First-principles data

Compound & Space group & System & expt. & Method & Remark & Result \\
\hline
CrSBr & Pmmn & - & optical gap = 1.34 eV (295 K, exciton resonance from polarised reflectance) & HSE06 & - & calculated electronic band gap 1.78 eV \\
Cd2Ni & P4/mmm & - & - & r2SCAN & - & mean atomic volume 18.9 Å³/atom \\
Mo3NbN4 & P-6m2 & - & - & r2SCAN+SOC & - & electronic density of states near the Fermi level (within about 0.2 eV) 0.331 states/eV per atom \\
spinel Co2TiO4 & Fd-3m & - & - & r2SCAN+U & - & energy relative to competing phases 34 meV per atom \\
Co2RhAl & Pmmm & (110)-oriented surface, 4.2-Å-thick slab & - & PBEsol & - & net magnetic moment μ 0.90 μB per atom \\
K2LiS3C3N3 & Pna2_1 & - & - & r2SCAN & - & net magnetic moment μ 0.00 μB per atom \\
rhombohedral Sb & - & (11-20)-oriented surface, 4.4-Å-thick slab & Sb (R-3m): work function = 4.56 eV (mean of literature values, surface cleanliness less certain) & optB88-vdW & - & electron work function 4.37 eV \\
EuRe2B6 & Immm & - & - & PBE & - & crystallographic density D_x 10.59 g/cm³; energy relative to competing phases 72 meV per atom; cohesive energy 6.49 eV/atom; N(E_F) 0.43 per eV per atom \\
NaIn & Fd-3m & - & volume = 24.63 Å³/atom (diffraction) & PBEsol & - & mean atomic volume 24.4 Å³/atom \\
GaPtMg & F-43m & - & - & r2SCAN & - & crystallographic density D_x 8.65 g/cm³; energy relative to competing phases 92 meV per atom; cohesive energy 4.10 eV/atom; N(E_F) 0.42 per eV per atom \\
Ga3Fe6Co3O16 & Pm & transition: Curie & - & r2SCAN+U fit to orders & - & MFA Curie temperature from a fit to different magnetic orderings 266 K; Weiss temperature θ from a fit to spin-configuration energies -49 K; magnon band width W_mag (fit to spin configurations) 93 meV; D_sw (energy-mapping method) 32 meV Å² \\
WAlCN & P3m1 & - & - & PET-OMAD-S (machine-learned potential) & - & mean atomic volume 11.7 Å³/atom \\
ZrHf2Se6 & P-3m1 & Cl at the Se position (site 2 of 3), 1-in-24 replacement & - & PBE & doubtful & net spin magnetic moment per cell 0.000 μB; highest spin moment of any atom 0.000 μB \\
HfRb2F6 & P-3m1 & - & - & r2SCAN+rVV10 & - & shear modulus G 18 GPa; Young's modulus E 45 GPa \\
NbTaV2C4 & P4/mmm & - & - & MACE-MPA-0 (machine-learned potential) & without LO-TO splitting & highest optical phonon frequency at Γ 684 1/cm \\
Heusler SnPd2Sc & Fm-3m & - & a = 6.509 Å (powder X-ray diffraction) & PBEsol & - & a-axis length 6.496 Å; crystallographic density D_x 9.124 g/cm³; mean nearest-neighbour (NN) spacing 2.813 Å \\